Compound, Symmetry, Case, Method, Remark, Result, expt.
Rb3BiV2O8, #164, -, r2SCAN, -, quadrupole coupling size (V) 3.07 MHz; highest NQR line (V) 0.658 MHz, -
Al2GeO4, #40, -, r2SCAN, -, powder d 1.35 pm/V; largest d with pump and harmonic polarised alike 2.55 pm/V; Miller ratio 0.143 pm/V, -
Zr3InN, #63, -, r2SCAN, -, density 7.21 g/cm³; energy above competing phases -52 meV/atom; cohesive energy 5.90 eV/atom; states at Fermi level 0.48 per eV per atom, -
MoO2, #62, -, HSE06, -, calculated band gap 1.64 eV, -
YGe2, #65, -, r2SCAN, -, plasma energy (a) 3.8 eV; plasma energy (b) 2.9 eV; plasma energy (c) 4.1 eV, -
Cd2PbS2Te, #44, -, TPSS, doubtful: it relaxed to a cell whose proportions differ from the given one's by over 8%, volume 30.1 Å³ per atom, -
Zr2TiNi2, #127, -, r2SCAN, -, nearest neighbours (Ni–Ni) 2.54 Å; nearest neighbours (Zr–Ni) 2.62 Å; nearest neighbours (Ti–Ni) 2.83 Å, -
RbEu2Br5, I4/mcm, at 300 K, r2SCAN+rVV10, -, frequency below which heat is carried (50%) 32 cm-1; frequency below which heat is carried (90%) 76 cm-1, -
C7H3N4I, P21, -, HSE06, -, calculated band gap 3.44 eV, -
Mg3ZnSi2O8, #166, -, r2SCAN, doubtful, lattice thermal conductivity along the c axis at 300 K 16.19 W/(m K), -
AuCu5Sn6, #12, +4.5% shear strain between [001] and [010], optB88-vdW, -, density of states within about 0.4 eV of the Fermi level 0.354 states/eV per atom, -
Ti8O13, #2, -, r2SCAN+U+rVV10, -, density 4.28 g/cm³; energy above competing phases 7 meV/atom, -
mitrofanovite Pt3Te4, -, -, r2SCAN, -, resistivity at 300 K (a) 14 μΩ cm; resistivity at 300 K (c) 49 μΩ cm, "resistivity = 26 μΩ cm (trigonal layered mitrofanovite, single crystal, in the basal plane, 295 K, four-point probe)"
LaYBi, #69, -, LDA+U+SOC, -, density of states within about 0.4 eV of the Fermi level 0.988 states/eV per atom, -
Cs2Ge2SiO7, #9, -, r2SCAN+rVV10, -, density 4.44 g/cm³; energy above competing phases 27 meV/atom; cohesive energy 5.11 eV/atom, -
SbAs3Se6, #11, "Se-on-As antisite, site 2e at 0.36 0.25 0.95", r2SCAN+rVV10 with HSE06 band edges, further charges may be stable, transition level above valence band (+1/-1) 0.74 eV; transition level below conduction band (+1/-1) 0.21 eV, -
Ag2PbGeS4, Ama2, -, r2SCAN, signs depend on the cell's orientation, ions' part of the Pockels coefficient (r51) 14.1 pm/V; ions' part of the Pockels coefficient (r33) 9.74 pm/V; ions' part of the Pockels coefficient (r13) 3.73 pm/V; ions' part of the Pockels coefficient (r23) 3.69 pm/V; ions' part of the Pockels coefficient (r42) -0.83 pm/V, -
YZnPO, #166, "S-for-P substitution, in the growth that favours it most", r2SCAN with HSE06 band edges, further charges may be stable, formation energy with Fermi level at valence band top (charge 0) 1.98 eV; formation energy with Fermi level at valence band top (charge -1) 3.76 eV, -
Y2Mo4O15, P21/c, -, r2SCAN, without LO-TO splitting, highest zone-center phonon 985 cm⁻¹, -
Sr2BiNbO6, C2/m, -, SevenNet-0 (machine-learned potential), without LO-TO splitting, highest zone-center phonon 707 cm⁻¹, -
Sr9Cu2Zn4O14, #12, "La-for-Sr substitution, site 4i at 0.19 0 0.73", r2SCAN with HSE06 band edges, -, transition level above valence band (+1/-1) 3.24 eV; transition level below conduction band (+1/-1) 0.40 eV, -
Na2In2SiS6, #9, -, LAK, -, formation energy -1.08 eV per atom, -
La5Ga2Ge5, #12, -, r2SCAN, -, mean Bader charge (La) 1.39 e; mean Bader charge (Ga) -0.47 e; mean Bader charge (Ge) -1.20 e, -
BaSiP2O8, #12, at 6 GPa, r2SCAN, -, lattice constant a 7.629 Å; lattice constant b 4.954 Å; lattice constant c 7.452 Å; density 4.215 g/cm³; mean distance to the nearest neighbour 1.639 Å; shortest distance from Ba to its first shell of neighbours 2.708 Å, -
BaSrSc2Se6, #8, -, r2SCAN, -, hole mass (harmonic mean over directions) 0.826 m_e, -
Ti3VC3, #63, -, r2SCAN, -, formation energy -0.87 eV per atom, -
Na2ZrSnSe4, #10, -, r2SCAN+rVV10, -, states at the Fermi level per eV per atom of its element (Zr 4d) 0.40; states at the Fermi level per eV per atom of its element (Sn 5s) 0.057; states at the Fermi level per eV per atom of its element (Sn 5p) 0.003; states at the Fermi level per eV per atom of its element (Se 4p) 0.037, -
HfRhIr2, #123, -, r2SCAN, -, shear modulus 154 GPa; Young's modulus 391 GPa; Poisson ratio 0.27; density 18.2 g/cm³; hydrostatic bulk modulus 280 GPa; universal anisotropy index 0.56, -
amorphous Al28.3Li8.5Ti5.5O57.7, -, -, r2SCAN+rVV10, a learned potential made the glass; this method failed its lab check; its conductivities tend to be low, Allen-Feldman thermal conductivity (100 K) 0.541 W/(m K); Allen-Feldman thermal conductivity (150 K) 0.850 W/(m K); Allen-Feldman thermal conductivity (200 K) 1.09 W/(m K); Allen-Feldman thermal conductivity (250 K) 1.26 W/(m K); Allen-Feldman thermal conductivity (400 K) 1.55 W/(m K); Allen-Feldman thermal conductivity (500 K) 1.64 W/(m K), -
Mg2(BO3)F, Pnma, "O vacancy, site 4c at 0.03 0.25 0.86", DD-RSH-CAM, further charges may be stable, transition level above valence band (+2/+1) 4.79 eV; transition level below conduction band (+2/+1) 4.48 eV; transition level above valence band (+1/0) 5.31 eV; transition level below conduction band (+1/0) 3.96 eV; transition level above valence band (0/-2) 8.25 eV; transition level below conduction band (0/-2) 1.03 eV, -
AlPO4, #9, -, HSE06, -, calculated least direct gap 7.44 eV, -
SiH3Te, #2, -, r2SCAN+rVV10, -, electron density of states mass 2.2 m_e; effective density of conduction states at 300 K 8.1e+19 per cm³; distance to the next conduction band 2.34 eV; hole mass 0.096 m_e; hole density of states mass 2.3 m_e; effective density of valence states at 300 K 8.9e+19 per cm³, -